Calculated properties

- Ba(SCN)2 [C2/c, No. 15]: GW (G0W0@r2SCAN) calculated band gap 6.69 eV
- Rh2Ni3, (001) film, about 13 Å thick ({110} on the underlying cubic axes), with Co for the outermost Ni: HSE06 calculated band gap 0.00 eV
- Rb3AgO(NO3)F [P-6, No. 174]: HSE06 calculated band gap 1.99 eV
- Mg3Sb2 [P2/m, No. 10]: HSE06 calculated band gap 0.86 eV; vs experiment: Mg3Sb2 (P-3m1): band gap 0.82 eV (0 K)
- CeIn2GaI6 [R3, No. 146]: HSE06 calculated band gap 3.00 eV
- Rb2Sb2SSe3 [P1]: DD-PBE0 calculated band gap 2.58 eV
- Ba2RhIr3O12 [C2, No. 5]: HSE06 calculated band gap 0.59 eV
- SrNiOsP2 [I-4m2, No. 119]: HSE06 calculated band gap 0.00 eV
- Cu3Si2 [R-3m, No. 166], shear strain of +1.12% between the [0001] and [1-100] directions: HSE06 calculated band gap 0.00 eV
- CePu2Br6 [C2/m]: HSE06 calculated band gap 0.00 eV
- Na3BiCl6 [C2, No. 5]: HSE06 calculated band gap 4.97 eV
- Ga2TeSe [Ima2], +3% biaxial strain in the (001) plane: PBEsol calculated band gap 0.00 eV; vs experiment: GaTe0.5Se0.5 (alloy, monoclinic, C2/m): band gap 1.8 eV (nanostructure, photoluminescence)